Formula & Space group & System & Theory & Remark & Result & expt. \\
\hline
NbFeRhZn & F$\bar{4}$3m & - & r2SCAN & - & Fermi-level DOS projected onto Nb 4d orbitals (per eV per Nb atom) 0.33; Fermi-level DOS projected onto Fe 3d orbitals (per eV per Fe atom) 1.08; Fermi-level DOS projected onto Rh 4d orbitals (per eV per Rh atom) 0.33; Fermi-level DOS projected onto Zn 3d orbitals (per eV per Zn atom) 0.014 & - \\
La$_2$CuGaSe$_5$ & Cmc2$_1$ & N$_{Se}$, site 4a at 0 0.29 0.03 & r2SCAN+rVV10 with HSE06 band edges & - & zero-phonon line energy E$_{ZPL}$ for capture of an electron by the defect with charge 0 0.79 eV; relaxation energy for electron capture in charge state 0 0.38 eV; avg. phonon energy (e⁻ capture at q = 0) 36 meV; lower bound on the Huang–Rhys factor S for electron capture in charge state 0 10.6; classical barrier for nonradiative electron capture in the 0 charge state 0.11 eV; free-to-bound emission peak (radiative electron capture, initial q = 0) 0.41 eV & - \\
YCu$_2$ & Imma & - & HSEsol & - & aggregate shear modulus 17.2 GPa; Young's modulus (isotropic average) 48.3 GPa; isotropic Poisson's ratio 0.407; c$_{11}$ 135 GPa; c$_{12}$ 55.7 GPa; c$_{13}$ 83.5 GPa & - \\
cesium hexaiodoplatinate & Fm$\bar{3}$m & - & HSE12 & - & calculated min. direct gap 1.804 eV & band gap = 1.3 eV (powder, experimental gap) \\
L10 MnPt(001)/tetragonal AgAlS$_2$(101) & - & - & r2SCAN+rVV10 & - & minimum interfacial distance 2.56 Å; interface dipole 0.03 eV & - \\
alpha-As2Te3 & C2/m & - & HSE06 + spin-orbit coupling & - & intrinsic carrier conc. (T = 300 K) 1e+14 cm^-3; intrinsic carrier conc. (T = 600 K) 1.3e+17 cm^-3; intrinsic carrier conc. (T = 900 K) 2.4e+18 cm^-3 & - \\
GdNiZn & P$\bar{6}$2m & - & r2SCAN & - & Zn 3d electron count per atom (filled states) 9.9; E$_F$-referenced center of mass of the occupied Zn 3d partial DOS -7.20 eV & - \\
BaPdZnAl & R3m & - & r2SCAN & - & mean atoms-in-molecules (AIM) basin volume for Ba 31.6 Å^3; mean atoms-in-molecules (AIM) basin volume for Pd 31.8 Å^3; mean atoms-in-molecules (AIM) basin volume for Zn 20.9 Å^3; mean atoms-in-molecules (AIM) basin volume for Al 15.3 Å^3 & - \\
silver(II) triflate & P$\bar{1}$ & - & HSE06+D3(BJ) & - & DOS within ~0.4 eV of E$_F$ 0.096 states/eV per atom & - \\
spinel Y$_2$MgSe$_4$ & - & neutral V$_{Se}$, Se-rich & r2SCAN+rVV10 & - & defect formation energy without geometry optimisation 4.91 eV; change in net magnetic moment 0.0 μB & - \\
MgAgAuAl & F-43m & - & r2SCAN & - & elastic stiffness constant C$_{11}$ 123 GPa; elastic stiffness constant C$_{12}$ 96.2 GPa; elastic stiffness constant C$_{44}$ 63.1 GPa & - \\
tricobalt nitride & P$\bar{6}$m2 & - & r2SCAN-L & - & magnetic moment per atom 0.93 Bohr magnetons per atom & - \\
La$_8$CoRuPd$_2$ & P2/m & - & r2SCAN & - & Fermi-level DOS projected onto La 5d orbitals (per eV per La atom) 1.13; Fermi-level DOS projected onto La 4f orbitals (per eV per La atom) 0.11; Fermi-level DOS projected onto Co 3d orbitals (per eV per Co atom) 0.28; Fermi-level DOS projected onto Ru 4d orbitals (per eV per Ru atom) 0.20; Fermi-level DOS projected onto Pd 4d orbitals (per eV per Pd atom) 0.10 & - \\
1T-PtTe$_2$(0001)/monoclinic HfO$_2$(10$\bar{1}$) & - & - & r2SCAN+rVV10 & - & minimum interfacial distance 2.78 Å; interface dipole -0.31 eV & - \\
lithium periodate & P2$_1$/c & - & HSE06 & - & calculated min. direct gap 4.30 eV; calculated electronic band gap E$_g$ with SOC included 4.22 eV; calculated direct gap E$_g$,dir with spin-orbit coupling included 4.31 eV & - \\
BaIrF6 & R-3 & - & GW (G0W0@r2SCAN) & - & abs(E$_{VBM}$↑ − E$_{VBM}$↓) 0.27 eV; absolute energy difference between the majority- and minority-spin CBMs 2.88 eV; quasiparticle weight at the valence band maximum 0.77; quasiparticle weight at the conduction band minimum 0.76 & - \\
Na$_2$BaAs$_4$ & C2/c & - & r2SCAN+rVV10 & - & EFG V$_{zz}$ (Na) -0.50 ×10²¹ V/m²; quadrupole asymmetry parameter for sodium 0.90; size of the Na NMR quadrupolar coupling C$_Q$ 1.25 MHz; Na NQR frequency ν$_{NQR}$ (highest line) 0.702 MHz; EFG V$_{zz}$ (Ba) 9.35 ×10²¹ V/m²; quadrupole asymmetry parameter for barium 0.94 & - \\
KVO2(HPO4) & Pbca & - & r2SCAN + spin-orbit coupling & - & spin splitting ΔE$_{VB}$ 0.00 meV; VB spin-splitting coefficient α 0.00 eV Å; conduction-band spin splitting Δ$_c$ 0.00 meV; conduction-band spin-splitting coefficient α 0.00 eV Å & - \\
LuAgW$_2$O$_8$ & C2/m & - & r2SCAN & - & EFG V$_{zz}$ (Ag) -8.15 ×10²¹ V/m²; quadrupole asymmetry parameter for silver 0.42; EFG V$_{zz}$ (Lu) -12.9 ×10²¹ V/m²; quadrupole asymmetry parameter for lutetium 0.25; size of the Lu NMR quadrupolar coupling C$_Q$ 1087 MHz; Lu NQR frequency ν$_{NQR}$ (highest line) 231 MHz & - \\
NiIr & I41/amd & - & r2SCAN & - & Fermi-level density of states g(E$_F$) in the presence of SOC 1.09 per eV per atom; E$_{coh}$ (SOC) 5.51 eV per atom & - \\
BaZn$_2$(BO$_3$)$_2$ & P$\bar{1}$ & - & r2SCAN & - & effective hole mass 26° away from the [101] direction 2.0 m_e; effective hole mass 4° away from the [11$\bar{1}$] direction 5.2 m_e; effective hole mass 23° away from the [1$\bar{1}$$\bar{1}$] direction 10 m_e & - \\
TiV(PO$_4$)$_2$ & P1 & - & r2SCAN+U & - & effective electron mass at 6° to the [110] direction 21 m_e; effective electron mass at 4° to the [1$\bar{1}$0] direction 33 m_e & - \\
C$_{12}$H$_{12}$Br$_2$CdN$_2$ & C2/c & - & r2SCAN+rVV10 & - & energy above hull (E$_{hull}$) 145 meV atom⁻¹; cohesive energy 4.80 eV per atom; theoretical density 2.36 g/cc & - \\
NbCo$_4$Al & F$\bar{4}$3m & -1.5% uniaxial strain along [001] & HSE06 & - & lowest zone-center optical phonon frequency (negative if imaginary) -45.74 cm-1 & - \\
RhAt3 & C2/m & - & r2SCAN+rVV10 & - & electron mass 20° off the ab-plane normal 0.39 m_e; electron effective mass at 20° from the a axis 1.1 m_e; effective mass of electrons along the crystallographic b axis 1.3 m_e & - \\
Sr$_2$ZnBiN(100) & P2$_1$/m & top layer N, then 2 Sr, from the bulk band edges & HSE06 & - & surface ionisation energy 2.15 eV & - \\
MnNi$_6$In & P4/mmm & - & r2SCAN & - & intraband plasma frequency 5.28 eV; square root of the mean-square Fermi velocity 4.85 ×10⁵ m/s; resistivity–mean free path product (ρλ) 10.1 ×10⁻¹⁶ Ω m²; smallest intraband plasma frequency 5.17 eV; largest intraband plasma frequency 5.33 eV; resistivity scaling figure of merit ρλ for the best axis 9.71 ×10⁻¹⁶ Ω m² & - \\
zinc thioaluminate(001) & I$\bar{4}$ & top layer half a layer of Al, then 2 S, from the bulk band edges & r2SCAN & - & surface electron affinity (EA) 4.53 eV & - \\
calcite-type gallium borate & R$\bar{3}$c & F$_{O}$ & the study of a defect in HSE06 (with r2SCAN's lattice and size correction) & - & donor ionisation energy E$_C$ − E$_D$ calculated with HSE06 0.31 eV; defect acceptor ionization energy E$_A$ − E$_V$ calculated with HSE06 5.94 eV; HSE06 ionization energy of the deepest defect level, measured from the nearer band edge 0.31 eV & - \\
TaC & Cmcm & - & AM05 & - & DOS within ~0.2 eV of E$_F$ 0.272 states/eV per atom; average band velocity magnitude at E$_F$ 7.087 10⁵ m/s & - \\
V$_6$WMo$_5$ & Immm & - & r2SCAN & - & wavelength of the reflectance dip 420 nm; reflectivity at the bottom of the spectral dip 54 % & - \\
Ni$_2$RhS$_4$ & P$\bar{1}$ & - & r2SCAN & metallic, and in good metals electrons carry most of the heat & Pugh's ratio B/G 1.90; speed of longitudinal sound waves 5.71 km/s; shear-wave speed c$_s$ 3.17 km/s; average speed of sound 3.53 km/s; Debye temp. 424 K; κ$_L$,min 1.1 W/mK & - \\